First-principles data

r²SCAN predicts that the potassium bismuth selenide KBiSe2 in R3m, #160 has a cell length a of 4.259 angstrom and a lattice parameter c of 23.54 angstrom. r²SCAN predicts that Rb4I3BrF4 in Amm2, #38 (+1.5% uniaxial strain along [001]) has a cell length a of 5.825 angstrom, a b lattice parameter of 5.822 angstrom, a lattice parameter c of 21.09 angstrom, a crystal density of 4.080 g/cm³, an average distance from each atom to its closest neighbor of 2.657 angstrom and a shortest F–X distance (X in the first shell) of 2.471 angstrom. GGA-PBE predicts that cubic sodium wolframate has a cell length a of 9.241 angstrom. When Na2WO4 (Fd-3m) is measured, a = 9.13 Å (298 K, time-of-flight neutron powder diffraction). r²SCAN predicts that a Ge atom occupying a Si lattice site (site 2 of 2) in titanium silicide Ti5Si4 in P41212, #92 (1 in 16) has a cell length a of 6.695 angstrom, a lattice parameter c of 12.16 angstrom, an avg. dopant–NN distance (9 neighbors) of 2.668 angstrom and a change in cell volume per atom of 0.369 %. HSE predicts that Mg4CdZnS6 in P2/m (at 4 GPa) has a cell length a of 6.315 angstrom, a b lattice parameter of 3.641 angstrom, a lattice parameter c of 8.905 angstrom, a crystal density of 3.791 g/cm³, an average distance from each atom to its closest neighbor of 2.555 angstrom and a shortest Mg–X distance (X in the first shell) of 2.536 angstrom. r²SCAN gives As substituting for Si (next to 1 Mo, 5 Si and 4 W) in HfW2MoSi8 in Fmmm (1 in 16) a cell length a of 6.510 angstrom, a b lattice parameter of 6.489 angstrom, a lattice parameter c of 15.99 angstrom, an avg. dopant–NN distance (10 neighbors) of 2.684 angstrom and a change in cell volume per atom of 0.793 %. r2SCAN-L gives Cs3Cu2I5 in Pnma a cell length a of 10.259 angstrom, a b lattice parameter of 11.717 angstrom and a lattice parameter c of 14.364 angstrom. As measured, Cs3Cu2I5 (Pnma) has a = 10.147, b = 11.675, c = 14.386 Å (diffraction, on the paper's own axes). r²SCAN gives TiRh in P4/mmm (+1% biaxial strain in the (001) plane) a cell length a of 2.970 angstrom, a lattice parameter c of 3.366 angstrom, a crystal density of 8.428 g/cm³, an average distance from each atom to its closest neighbor of 2.692 angstrom, a shortest Ti–X distance (X in the first shell) of 2.692 angstrom and a distance from Ti to its farthest first-shell neighbor of 2.970 angstrom. Experimentally, unstrained TiRh (phase not stated) has a density of 8.31 g/cm³. Experimentally, unstrained TiRh (tetragonally distorted CsCl type, P4/mmm) has a = 2.95, c = 3.36 Å. GGA-PBEsol predicts that barium gadolinium niobate double perovskite in I4/m, #87 has a cell length a of 5.940 angstrom and a lattice parameter c of 8.520 angstrom. In the lab, it shows a = 5.994, c = 8.511 Å (tetragonal). r²SCAN gives Ge3Si in R3m, #160 a cell length a of 3.968 angstrom and a lattice parameter c of 38.81 angstrom. r²SCAN gives the magnesium beryllium tin arsenide MgBeSn2As4 in I-4, #82 a cell length a of 5.809 angstrom, a lattice parameter c of 11.77 angstrom, a crystal density of 4.771 g/cm³ and an average distance from each atom to its closest neighbor of 2.414 angstrom. SCAN predicts that NdScO3 (neodymium scandium oxide) in Pnma, #62 has a cell length a of 5.777 angstrom, a b lattice parameter of 8.007 angstrom and a lattice parameter c of 5.568 angstrom. In the lab, NdScO3 (Pnma) shows a = 5.777, b = 8.005, c = 5.577 Å (diffraction, on the paper's own axes). HSE predicts that Bi2SbS2 in C2/m has a cell length a of 11.63 angstrom, a b lattice parameter of 4.177 angstrom, a lattice parameter c of 12.90 angstrom, a crystal density of 6.994 g/cm³, an average distance from each atom to its closest neighbor of 2.621 angstrom and a conventional unit-cell parameter β of 113.7 degrees. GGA-PBEsol gives I substituting for Se (next to 3 Cr and 1 Ni) in InCr4NiSe8 in I-4m2 (1 in 16) (remark: doubtful) a cell length a of 7.417 angstrom, a lattice parameter c of 10.49 angstrom, an avg. dopant–NN distance (4 neighbors) of 2.673 angstrom and a change in cell volume per atom of 2.076 %. r2SCAN+D3(BJ) gives Hf2NbSe2Te4 in P3m1, #156 (+1.5% biaxial strain in the (0001) plane) a cell length a of 3.843 angstrom, a lattice parameter c of 19.68 angstrom, a crystal density of 7.378 g/cm³, an average distance from each atom to its closest neighbor of 2.788 angstrom, a shortest Hf–X distance (X in the first shell) of 2.685 angstrom and a distance from Hf to its farthest first-shell neighbor of 2.854 angstrom. r²SCAN gives the Yb-Ni-In compound YbNiIn2 in Cmcm, #63 a cell length a of 4.280 angstrom, a b lattice parameter of 10.29 angstrom, a lattice parameter c of 7.531 angstrom, a crystal density of 9.244 g/cm³ and an average distance from each atom to its closest neighbor of 2.714 angstrom. When it is measured, a = 4.307, b = 10.33, c = 7.581 Å (diffraction, on the paper's own axes). r²SCAN gives La2Hf2O5Se2 in I4/mmm a cell length a of 4.061 angstrom, a lattice parameter c of 24.78 angstrom, a crystal density of 7.093 g/cm³ and an average distance from each atom to its closest neighbor of 2.313 angstrom. r2SCAN+D3(BJ) gives ZnGeN2 (zinc germanium dinitride) in R3m, #160 a cell length a of 3.173 angstrom, a lattice parameter c of 15.77 angstrom, a crystal density of 6.017 g/cm³ and an average distance from each atom to its closest neighbor of 1.866 angstrom. r²SCAN predicts that Ag2Cu3Al5 in Cm (-0.8% biaxial strain in the (100) plane) has a cell length a of 12.44 angstrom, a b lattice parameter of 4.109 angstrom, a lattice parameter c of 7.162 angstrom, a crystal density of 5.982 g/cm³, an average distance from each atom to its closest neighbor of 2.489 angstrom and a shortest Al–X distance (X in the first shell) of 2.394 angstrom. r²SCAN gives Pt7Cu2 in P-31m a cell length a of 4.738 angstrom and a lattice parameter c of 6.747 angstrom. rVV10 predicts that anorpiment (As2S3) in P-1 has a cell length a of 5.888 angstrom, a b lattice parameter of 8.815 angstrom, a lattice parameter c of 10.20 angstrom, a crystal density of 3.240 g/cm³ and an average distance from each atom to its closest neighbor of 2.306 angstrom. In the lab, As2S3 (P-1) shows a = 5.758, b = 8.717, c = 10.268 Å (single crystal, single-crystal X-ray diffraction, on the paper's own axes). In the lab, As2S3 (orpiment, P21/c) shows a density of 3.489 g/cm³. rVV10 predicts that sinoite (disilicon dinitride oxide) has a cell length a of 8.951 angstrom, a b lattice parameter of 5.529 angstrom and a lattice parameter c of 4.897 angstrom. Experimentally, it has a = 8.891, b = 5.478, c = 4.83 Å (diffraction, on the paper's own axes). rev-vdW-DF2 predicts that the ytterbium silver germanide YbAgGe in P-62m, #189 has a cell length a of 7.099 angstrom and a lattice parameter c of 4.233 angstrom. Experimentally, it has a = 7.05, c = 4.14 Å (ZrNiAl type, 298 K). r²SCAN predicts that an In atom occupying a Mg lattice site in Mg-La-Y compound MgLaY in I4mm, #107 (1 in 9) has a cell length a of 3.816 angstrom, a lattice parameter c of 13.06 angstrom, an avg. dopant–NN distance (12 neighbors) of 3.486 angstrom and a change in cell volume per atom of -0.092 %.